Simulation summary

Compound & Space group & System & Method & Remark & Result & experiment \\
\hline
ScI$_{2}$ (scandium diiodide) & P6$_{3}$mc, No. 186 & - & r2SCAN+rVV10 & - & resistivity–mean free path product along the worst axis 395 ×10⁻¹⁶ Ω m²; spin polarization of the current 18 % & - \\
cubic YMnFe$_4$ & F$\bar{4}$3m & - & r²SCAN & - & volume 14.9 Å^3/atom & - \\
PdNi$_{2}$Nb & Pmmn, No. 59 & - & r²SCAN & metallic, and in good metals electrons carry most of the heat & B/G 3.23; P-wave velocity V$_{P}$ 5.62 km s⁻¹; transverse sound velocity 2.63 km s⁻¹; average acoustic velocity 2.96 km s⁻¹; Debye temp. 374 K; glass limit of κ$_{lat}$ 1.1 W/(m K) & - \\
SrFe$_{2}$As$_{2}$ (Sr-122) & I4/mmm, No. 139 & - & LDA & - & volume 16.8 Å^3/atom & volume 19.04 Å³/atom (diffraction) \\
Sc$_{0.9}$In$_{0.1}$NbO$_{4}$ & P2/c, No. 13 & randomly substituted solid solution & r²SCAN & - & energy of mixing 0.9 meV/atom; regular-solution interaction parameter 0.062 eV per shared site; density ρ 4.95 g/cm^3; unit-cell volume increase over the Vegard value 0.0 % & - \\
CuAg6 & C2/m & - & r²SCAN & - & shortest Cu–Ag bond length 2.71 Å; shortest Ag–Ag bond length 2.80 Å & - \\
PuSb (plutonium monoantimonide) & Fm-3m, No. 225 & - & r2SCAN+rVV10 & - & shortest Pu–Sb bond length 3.16 Å & - \\
ZnRh$_{2}$Ti & Fm-3m, No. 225 & - & r²SCAN & - & shear modulus G 96.3 GPa; Young's modulus 251 GPa; lateral contraction ratio ν 0.30; density ρ 9.59 g/cm^3; hydrostatic bulk modulus 214 GPa; A$_{U}$ 0.09 & - \\
NbRu$_{2}$Si & P4/mmm, No. 123 & - & r²SCAN & - & shortest Ru–Si bond length 2.51 Å; shortest Ru–Nb bond length 2.76 Å & - \\
Ga$_{2}$Ag$_{2}$La & I4/mmm, No. 139 & - & r²SCAN & - & shortest Ga–Ga bond length 2.44 Å; shortest Ag–Ga bond length 2.64 Å; shortest La–Ga bond length 3.40 Å & - \\
Al$_{3}$In$_{8}$Ba$_{3}$ & C2/m, No. 12 & - & r²SCAN & - & N(E$_{F}$) 0.41 per eV per atom & - \\
CaPo & Fm-3m & (100) surface & HSE06, as a correction to r2SCAN+rVV10 & - & E$_{vac}$ − E$_{VBM}$ (HSE06) 4.68 eV; depth of the HSE06 conduction band edge below the vacuum level at the most stable surface 2.75 eV & - \\